Computed values

Cs₂PtCl₆ (111)/RbDyO₂ (0001) heterostructure / r²SCAN+rVV10 with HSE06 band edges (remark: 4f levels left out) / VBM of the film relative to the substrate: -1.81 eV / CBM of the film relative to the substrate: -3.70 eV
CuIrMg (Imma, No. 74) / r2SCAN / elastic tensor component C11: 215 GPa / elastic tensor component C12: 104 GPa / elastic tensor component C13: 110 GPa / elastic tensor component C22: 287 GPa / elastic tensor component C23: 144 GPa / elastic tensor component C33: 205 GPa
orthorhombic yttrium fluoride, B hopping between interstitial positions, charge state +3 / HSE06 (remark: this method missed its lab check) / migration energy barrier in the [0 1 0] direction: 1.33 eV
BiPtSb (P2₁3, No. 198) / r2SCAN / Bi-site V_zz: 13.6 ×10²¹ V/m² / electric field gradient asymmetry η at the bismuth nucleus: 0.00 / magnitude of C_Q(Bi): 139 MHz / highest Bi NQR frequency: 23.1 MHz / Sb-site V_zz: 3.62 ×10²¹ V/m² / electric field gradient asymmetry η at the antimony nucleus: 0.00
thulium(III) sulfide (Tm₂S₃) (Ia-3, No. 206) / r²SCAN+rVV10 (remark: 4f levels left out) / calculated band gap E_g: 2.57 eV [observed: Tm2S3 (cubic): band gap = 2.43 eV]
ordered Mg₀.₂₅Hg₀.₅Zn₀.₂₅Te (P3m1, No. 156), +3.38% shear strain between [11-20] and [0001] / r2SCAN / energy relative to the unstrained structure: 1.478 meV atom⁻¹ / shear component of the stress tensor: 0.422 GPa
delta-AuSn, +2.4% biaxial strain in the (0001) plane, other dimensions held / vdW-DF / minimum optical phonon frequency ω_min at the Γ point (imaginary modes negative): 39.00 cm⁻¹
O₄Sc₂Zn spinel, S-on-O substitution, 12.5% S / HSE06 / calculated largest eigenvalue gap in the neighborhood of the Fermi level: 3.524 eV / calculated ε(lowest unoccupied) − ε(highest occupied): 3.524 eV
TiZrGe2As2 (P4mm) / PBEsol / formation energy: -0.71 eV/atom
F₆FrNb (P4₂/mcm, No. 132) / r2SCAN / DOS effective mass m_d* of the conduction band: 26 mₑ / effective density of states at the conduction band edge at 300 K: 3.3e+21 cm⁻³ / gap to the next-higher conduction band: 0.00 eV / hole effective mass m_p*: 10 mₑ / density of states effective mass of holes: 12 mₑ / effective density of states in the valence band at 300 K: 9.9e+20 cm⁻³
barium titanium selenide (BaTiSe₃) (P3m1, No. 156), +1.5% shear strain between [0001] and [11-20] / PET-OMat-S (machine-learned potential) / energy relative to the unstrained structure: 0.452 meV atom⁻¹ / shear component of the stress tensor: 0.368 GPa
RbCa2Nb3O10 (P4/mmm) / r2SCAN (remark: has imaginary modes) / high-frequency dielectric constant: 4.19 / refr. index: 2.05 / birefringence: 0.151 / R (below E_g): 0.118 / electronic polarisability: 28.3 Å³ per formula unit / highest polar longitudinal optical phonon frequency: 932 cm⁻¹
AsBi₂Pd₈ (P4/mmm, No. 123) / r2SCAN / reflectivity (450 nm): 58 % / reflectivity (550 nm): 61 % / reflectivity (633 nm): 62 % / reflectivity (650 nm): 63 %
NaInHfF6 (P312), +2% biaxial strain in the (10-10) plane / r2SCAN / average volume per atom: 18.4 Å³ per atom
cubic europium titanate / HSE06 / incompressibility: 196 GPa [observed: bulk modulus = 180.9 GPa (cubic perovskite, powder, 300 K, high-pressure x-ray diffraction)]
Mo₂O₁₂Y₅ (P2₁/m, No. 11) / r²SCAN+U / calculated band gap E_g: 1.40 eV
NaMgAs (P4/nmm) / r2SCAN / ⟨ħω_LO⟩: 23 meV
Hg₂MgTe₃ (Imm2, No. 44) / HSE06 / calculated largest eigenvalue gap in the neighborhood of the Fermi level: 0.924 eV / calculated ε(lowest unoccupied) − ε(highest occupied): 0.924 eV
CsLuS₃Zn (Cmcm, No. 63) / r²SCAN+rVV10 / average volume per atom: 25.8 Å³ per atom
Mo₂S₂Se₄Ta (P3m1, No. 156) / r²SCAN+rVV10 / minimum optical phonon frequency ω_min at the Γ point (imaginary modes negative): 19.76 cm⁻¹
C₂GaNb₄P (P-6m2, No. 187), at 1.5 GPa / PBEsol / reflectance (589 nm): 50.65 % / n(589 nm): 3.902 / imaginary part of the refractive index at 589 nm: 2.756 / n(193 nm): 2.222 / imaginary part of the refractive index at 193 nm: 2.533
BaCo₂O₈P₂ (R-3, No. 148), at 300 K / r²SCAN+U / size of cubic forces relative to harmonic forces in per cent for classical thermal motion: 14 / percent of heat-carrying phonon scattering due to four-phonon processes: 8 / 100 × κ_C/(κ_P + κ_C): 7
Pb5SSe3Te (I4mm), -1.5% uniaxial strain along [001] / HSE06 / minimum optical phonon frequency ω_min at the Γ point (imaginary modes negative): -64.89 cm⁻¹
CdNi2AuN (P4/mmm) / PET-OMat-S (machine-learned potential) / incompressibility: 140 GPa
ordered ZnS₀.₆Se₀.₂Te₀.₂ (R3m, No. 160), +3% biaxial strain in the (10-10) plane / LDA / energy relative to the unstrained structure: 14.83 meV atom⁻¹ / average in-plane stress (tensile positive): 3.664 GPa
NdNi2As2 (I4/mmm) / r2SCAN / incompressibility: 116 GPa
PPd₅Sb (P4/mmm, No. 123) / r2SCAN / occupation n_3p per P atom: 3.5 / band center ε_3p − E_F of occupied P states: -5.63 eV
CaMn2P2 (P-3m1) / r2SCAN / incompressibility: 64 GPa
ordered Mg₀.₅Hg₀.₅SiP₂ (I-4, No. 82), carriers: both / PBEsol, with HSE06's band energies / acoustic phonon contribution to electron resistivity (to the nearest 5%): 10 % / HSE06 electron DOS effective mass: 0.57 mₑ / hole weighted mobility μ_w (mobility × DOS mass^(3/2)): 74 cm2/V·s / τ_m (holes): 31 fs / absolute value of the Seebeck coefficient S at p = 10¹⁸ cm⁻³ (p-type, same model): 510 μV K⁻¹ / hole density-of-states effective mass (HSE06 bands): 1.09 mₑ
gamma-zirconium monohydride (P4₂/mmc, No. 131) / r2SCAN / rate of change of the top mode's frequency with pressure: 13.4 cm-1/GPa / Gruneisen parameter of the highest phonon mode: 1.21 / lowest mode gamma of vibrations at 50 cm-1 or higher: 1.0 / B: 118 GPa
Al₂SeTe₂ (Cc, No. 9) / HSE06 / calculated band gap E_g: 2.88 eV
sodium peroxide (Na₂O₂) (P-62m, No. 189) / BEEF-vdW / formation energy: -1.12 eV/atom [observed: formation enthalpy = -510.9 kJ/mol, or -1.324 eV/atom (298 K)]